Computed values

ReO3-type ScF3 by HSEsol (remark: of the electrons alone, at long wavelengths) => refractive index n 1.43, birefringence Δn 0.000 [observed: refractive index = 1.4 (single crystal, refractometry at 589 nm)]
Cu2CaO3 (Pmmn, orthorhombic) by HSE06, on the structure from r²SCAN+U+rVV10, of the electrons alone, at long wavelengths => refractive index n 2.179, birefringence Δn 0.599